Br2InTl in Fm-3m, temperature: 300
functional: self-consistent phonons (a learned potential corrected by r²SCAN+rVV10, on DFT's structure as the potential relaxed it when warm)
lowest static frequency in the superlattice at 300 K by SCPH in a potential corrected to r2SCAN: 13 cm⁻¹
static frequency of the softest mode that doubles the cell at 300 K by SCPH in a potential corrected to r2SCAN: 14 cm⁻¹
static frequency of the lowest optical mode at Γ at 300 K by SCPH in a potential corrected to r2SCAN: 34 cm⁻¹
static frequency of the lowest optical mode at Γ, if it's polar, at 300 K by SCPH in a potential corrected to r2SCAN: 34 cm⁻¹
anharmonicity σ at 300 K by SCPH as relaxed by a learned potential corrected to r2SCAN+rVV10: 0.57
vibrational free energy at 300 K by SCPH in a potential corrected to r2SCAN: -110.4 meV per atom

RbNaHfF6 in Cmcm
functional: r²SCAN
net moment: 0.00 μB per atom

Al2Be3Co in R3m
functional: r²SCAN
volume: 10.3 Å³ per atom

B6Eu in Pm-3m
functional: PBE
shear modulus: 105.4 GPa
Young's modulus: 257 GPa

SrGaSiH in P3m1, -2% biaxial strain in the (0001) plane
functional: PBE
volume: 18.7 Å³ per atom
expt.: unstrained SrGaSiH (P3m1): volume 19.00 Å³/atom (diffraction)

GeMg2O6Si in P1
functional: PBE
theoretical band gap: 0.40 eV

PdSbSc in F-43m, keeping the ScNiSb lattice
functional: HSE06
theoretical band gap: 0.58 eV
expt.: unstrained PdSbSc (F-43m): band gap 0.23 eV

Pb2SSe in P3m1
functional: r²SCAN
remark: doubtful
hole mass (harmonic mean over directions): 0.341 m_e

rhombohedral BaO3Ti, temperature: 300, bands: hse06, carriers: holes, doping: 19
functional: strained cells' levels (r²SCAN, without spin-orbit coupling)
holes' deformation potential: 1.1 eV

hcp Cd in P63/mmc, -0.8% uniaxial strain along [0001]
functional: PBE
volume: 22.8 Å³ per atom
expt.: unstrained Cd (P63/mmc): volume 21.59 Å³/atom (diffraction)

SrCa3S4 in Pm-3m
functional: PBEsol
energy of formation: -2.20 eV per atom

Ho5In3 in C2/m
functional: r²SCAN
volume: 28.4 Å³ per atom